First-principles data

r²SCAN+rVV10 run on Bi2 Fe1 Ho6 (space group P-62m) finished: spectral reflectance R(λ) at 450 nm = 41 %, spectral reflectance R(λ) at 550 nm = 41 %, spectral reflectance R(λ) at 633 nm = 42 %, spectral reflectance R(λ) at 650 nm = 42 %
r²SCAN run on Co0.74P0.18Nb0.08 metallic glass (remark: a learned potential made the glass) finished: harmonic c_V at 100 K = 0.224 kJ/(kg K), harmonic c_V at 150 K = 0.309 kJ/(kg K), harmonic c_V at 200 K = 0.356 kJ/(kg K), harmonic c_V at 250 K = 0.382 kJ/(kg K), harmonic c_V at room temperature = 0.398 kJ/(kg K), harmonic c_V at 400 K = 0.416 kJ/(kg K)
r²SCAN+rVV10 run on SiGe(110) on an AlGaAs2(100) [zincblende (110)] substrate, coincidence cell 3 finished: work of separation per unit interface area = 1.65 J/m², closest approach of atoms across the junction = 2.40 Å, interface dipole energy = 0.30 eV
r²SCAN run on a-N0.28Ti0.28Mg0.23Cu0.21 (remark: a learned potential made the glass) finished: ρ = 4.500 g/cm^3, energy of formation from the elements = -0.757 eV per atom
r²SCAN run on Sc8GaS4 (space group I4/m) finished: energy width ΔE of the hyperbolic window = 0.00 eV, mean imaginary part of the interband dielectric function from 800 to 2500 nm = 34
vdW-DF-C09 run on alpha-tin monoselenide (space group Pnma), -0.75% [001] uniaxial strain finished: calculated direct gap E_g,dir = 0.927 eV; vs experimental value: unstrained SnSe (orthorhombic (GeS-type, Pnma)): smallest direct gap 1.07 eV (single crystal, 20 K, photoreflectance)
GGA-PBEsol run on ordered Si0.5Ge0.5 (space group Imm2) finished: lowest ω_opt(Γ) (< 0 if imaginary) = 94.57 1/cm
HISS+SOC run on P1 Sb1 Zn1 (space group I212121), in the unit cell of ZnAsP finished: calculated direct gap E_g,dir = 1.482 eV
r²SCAN run on B1 Co1 W1 (space group Pnma) finished: mean net atomic charge of W from Bader analysis = 1.00 e, mean net atomic charge of Co from Bader analysis = -0.18 e, mean net atomic charge of B from Bader analysis = -0.82 e
r²SCAN with spin–orbit coupling run on N2 O1 Ta1 Y1 (space group Pnma) finished: spin splitting of the valence band = 0.00 meV, linear spin-splitting coefficient for holes = 0.00 eV Å, conduction-band spin-orbit splitting Δ_SO = 0.19 eV, conduction band spin-splitting energy = 0.00 meV, k-linear conduction-band spin-splitting coefficient = 0.00 eV Å
r²SCAN+rVV10 run on Al(110) on a Ca3WO6(10-1) substrate, coincidence cell 3 (remark: this method failed a lab check: work of separation) finished: work of separation per unit area = 1.61 J/m²
r²SCAN run on Cu1 O1 Rb1 (space group I4/mmm) finished: u_rms,∥c(Rb, 298 K) = 0.136 Å, rms vibrational amplitude of rubidium in a direction perpendicular to c at 298 K = 0.142 Å, u_rms,∥c(Cu, 298 K) = 0.135 Å, rms vibrational amplitude of copper in a direction perpendicular to c at 298 K = 0.120 Å, u_rms,∥c(O, 298 K) = 0.155 Å, rms vibrational amplitude of oxygen in a direction perpendicular to c at 298 K = 0.123 Å
r²SCAN run on Co5Ni3 (space group Cmmm) finished: elastic constant C11 = 251 GPa, elastic constant C12 = 170 GPa, elastic constant C13 = 233 GPa, elastic constant C22 = 318 GPa, elastic constant C23 = 170 GPa, elastic constant C33 = 255 GPa
r²SCAN run on PtCoO2–Ga2AsSb(110) interface finished: γ_int = -1.57 J/m²
B3LYP run on LiCuRuBr6 (space group R3) (remark: doubtful) finished: strong-absorption onset (α = 10 μm⁻¹) = 0.678 eV, R at 589 nm = 12.86 %, optical constant n at 589 nm = 1.966, extinction coefficient κ (λ = 589 nm) = 0.477, optical constant n at 193 nm = 1.898, extinction coefficient κ (λ = 193 nm) = 0.710
r²SCAN run on aragonite-type strontium carbonate(001) surface, outermost layer SrO, subsurface 2 O finished: displacement of surface oxygen atoms away from the middle of the slab = 0.03 Å, displacement of surface strontium atoms away from the middle of the slab = -0.25 Å